HSE06 hybrid DFT run on LiOPuSe (P4/nmm, no. 129) finished: theoretical electronic band gap = 2.2 eV
HISS run on MgO3Zn2(11-20) slab (P-3m1, no. 164), 9.0 Å film finished: theoretical electronic band gap = 3.1 eV [experiment: MgO3Zn2 (alloy, P63mc): band gap = 3.99 eV (film, optical transmission)]
GGA-PBEsol run on Fe4GaOs2Sn (Amm2, no. 38), +2.4% biaxial strain in the (010) plane finished: theoretical electronic band gap = 0.0 eV
HSE06 hybrid DFT run on CaO4Zn3 (Amm2, no. 38) finished: theoretical electronic band gap = 2.8 eV
r2SCANh run on kesterite copper zinc germanium sulfide finished: theoretical electronic band gap = 1.8 eV [experiment: band gap = 2.07 eV (300 K, optical transmission)]
HSE06 hybrid DFT run on CsCuS6 (P-1, no. 2), on the r2SCAN+rVV10 structure finished: theoretical electronic band gap = 1.9 eV [experiment: band gap = 2.2 eV]
HSE06 hybrid DFT run on CdHg2Se3 (Imm2, no. 44) finished: theoretical electronic band gap = 0.4 eV
DD-r2SCANH with spin-orbit coupling run on F6HgMg2 (P-31m, no. 162) finished: theoretical electronic band gap = 8.0 eV